2H-SiC, under 4 GPa pressure; GFN1-xTB (tight binding); V/N: 11.1 A^3/atom; vs experiment: SiC (P63mc) at ambient pressure: volume 10.34 Å³/atom (diffraction)
ordered W0.5Mo0.5N in P3m1, (10-10) in-plane biaxial strain of +2%; DFT (PBE); V/N: 12.1 A^3/atom
TiWRuAl in F-43m; DFT (r2SCAN); V/N: 14.7 A^3/atom
lead cadmium telluride (PbCdTe2) in R-3m, ε_[0001] = -2.4%, uniaxial; DFT-LDA; V/N: 28.9 A^3/atom
LaBi3O4S2 in P21; DFT (r2SCAN); V/N: 18.3 A^3/atom
Rb3Co2O5 in C2/m; r2SCAN+U; V/N: 19.0 A^3/atom
lithium chromium fluoride (Li2CrF5) in C2/m; r2SCAN+U; V/N: 11.2 A^3/atom
dysprosium oxide (Dy2O3) in R-3; DFT (r2SCAN); V/N: 15.4 A^3/atom; vs experiment: Dy2O3 (Ia-3): volume 15.01 Å³/atom (diffraction)
zirconium tungsten nitride (ZrWN) in P4/nmm; DFT (PBEsol); V/N: 14.2 A^3/atom
rutile OsO2, (110) in-plane biaxial strain of -1.5%; DFT (r2SCAN); V/N: 10.4 A^3/atom; vs experiment: unstrained OsO2 (P42/mnm): volume 10.75 Å³/atom (diffraction)
lithium silver germanide (LiAg2Ge) in Fm-3m; PET-OMAD-S (machine-learned potential); V/N: 15.6 A^3/atom; vs experiment: volume 15.82 Å³/atom (diffraction)
hexagonal InN; PET-MAD-S 1.6+D3(BJ) (machine-learned potential); V/N: 15.4 A^3/atom; vs experiment: volume 15.39 Å³/atom (diffraction)